At the GW (G0W0 from r2SCAN) level, VCr₂GaO₆ (space group R3, #146) shows a calculated band gap of 1.78 eV. At the HSE12+SOC level, WAl₂O₆ (space group P3̄1m, #162) shows a calculated band gap of 4.33 eV. According to DD-r2SCANH, chalcostibite CuSbS₂ (space group Pnma, #62) (-1.5% strain applied along the [100] axis) has a calculated band gap of 1.44 eV. Experiment gives unstrained CuSbS2 (Pnma) a band gap of 1.5 eV (approximate). At the hybrid DFT (HSE06) level, NpMnTlCl₆ (space group P3̄1c, #163) shows a calculated band gap of 3.67 eV. At the hybrid DFT (HSE06) level, MoSrF₆ (space group I4/m, #87) (+2% strain applied along the [110] axis) shows a calculated band gap of 2.24 eV. According to hybrid DFT (HSE06), Mg₃CuLuS₅ (space group Cmcm, #63) has a calculated band gap of 2.67 eV. At the HISS level, a Mg₂Si₃O₈(110) slab (space group C2/m, #12) (t_film = 9.4 Å) shows a calculated band gap of 7.14 eV. According to hybrid DFT (HSE06), GeAs (space group R3̄m, #166) has a calculated band gap of 0.00 eV. When GeAs (monoclinic layered, C2/m) is measured, the band gap is 0.8 eV (single crystal, 77 K, scanning tunnelling spectroscopy).